a test of r2SCAN+U's magnetic order (no splitting calculated) gives FNiO$_{3}$Sb (space group Cc, monoclinic) an average altermagnetic splitting ⟨ΔE⟩ from HSE06 of 0.000 eV.

PBEsol predicts that Mo$_{2}$Ti (space group I4/mmm, tetragonal) has a density of electronic states g(E) within roughly 0.2 eV on either side of the Fermi level of 0.759 states/eV per atom, an average v$_{F}$ of 5.010 10⁵ m/s, a Voigt–Reuss–Hill shear modulus of 94.25 GPa, a Young's modulus (Voigt–Reuss–Hill average) of 246.0 GPa, an elastic stiffness constant C$_{11}$ of 412.8 GPa and an elastic stiffness constant C$_{12}$ of 106.8 GPa.

GW (G0W0@r2SCAN) gives coesite (SiO2) (space group C2/c) a calculated band gap E$_{g}$ of 9.54 eV. Experiment gives SiO2 (phase not stated) a band gap of 9.0 eV (indirect).

r2SCAN gives HgMnSe$_{4}$Sn (space group P222, orthorhombic) a calculated direct gap E$_{g}$^dir of 0.63 eV.

r2SCAN gives F$_{6}$HfK$_{2}$ (space group C2/c, monoclinic) a calculated direct gap E$_{g}$^dir of 7.24 eV.

r2SCAN+rVV10 predicts that Sr3Bi2Fe2O9 (space group Imm2) has a maximum local magnetic moment of 3.56 Bohr magnetons, a saturation magnetisation μ_0M_s of 0.02 T, a magnitude of the spin polarisation P at the Fermi energy of 73 % and an E(lowest non-FM order) − E(FM) of -224 meV per magnetic atom.

PBEsol predicts that zinc-blende ZnSe (space group F-43m) has an elastic stiffness constant C$_{44}$ of 39.52 GPa, a polycrystalline Poisson's ratio ν (Hill average) of 0.307, a polycrystalline longitudinal elastic wave velocity v$_{l}$ of 4.400 km/s, an isotropic aggregate V$_{S}$ of 2.321 km/s and a Debye temperature from elastic constants of 273.9 K. In experiments on it, the C44 is 39.2 GPa (zinc blende), the Poisson's ratio is 0.28 (zinc blende), the longitudinal speed of sound is 4.37 km/s, the transverse speed of sound is 2.46 km/s and the Debye temperature is 273 K (from elastic constants, from measured elastic constants).

PET-OMat-S (machine-learned potential) gives rock salt SeSr (space group Fm-3m, cubic) (under 2 GPa) a κ$_{l}$,avg (300 K) of 16.83 W m⁻¹ K⁻¹ and a directionally averaged lattice thermal conductivity at 300 K without isotope scattering of 18.00 W m⁻¹ K⁻¹.

HSE06 gives P$_{2}$Pt$_{4}$S$_{3}$Si$_{3}$ (space group R3, rhombohedral) a magnetic moment per atom of 0.00 μB per atom.

HSEsol gives Br$_{6}$CuRb$_{2}$Rh (space group I4/m, tetragonal) an enthalpy of formation of -1.09 eV per atom.

r2SCAN gives Co$_{4}$Ge$_{5}$V$_{4}$ (space group P-43m, cubic) an enthalpy of formation of -0.07 eV per atom.

PBE barriers and bonds in kinetic Monte Carlo gives Pd(100) strained by +2% and exposed to Ag at a flux of 100 ML/s at 405 K a base-10 logarithm of the areal density of islands in cm⁻² of 12.88 and an exposed seed area fraction after 1 ML of deposition of 6.03 %.

HSE06 gives Rb2LiAs (space group Cmcm) a calculated band gap E$_{g}$ of 1.29 eV.

r2SCAN+rVV10 gives KPSn (space group R-3m, rhombohedral) a crystal density of 3.61 g cm⁻³ and a cohesive energy of 3.10 eV per atom.

r2SCAN gives MgPd$_{2}$Zn (space group I4/mmm, tetragonal) an enthalpy of formation of -0.67 eV per atom.

PBEsol gives CdIrSi$_{3}$ (space group I4mm, tetragonal) a softest optical mode frequency at q = 0 (negative if unstable) of 100.1 cm⁻¹.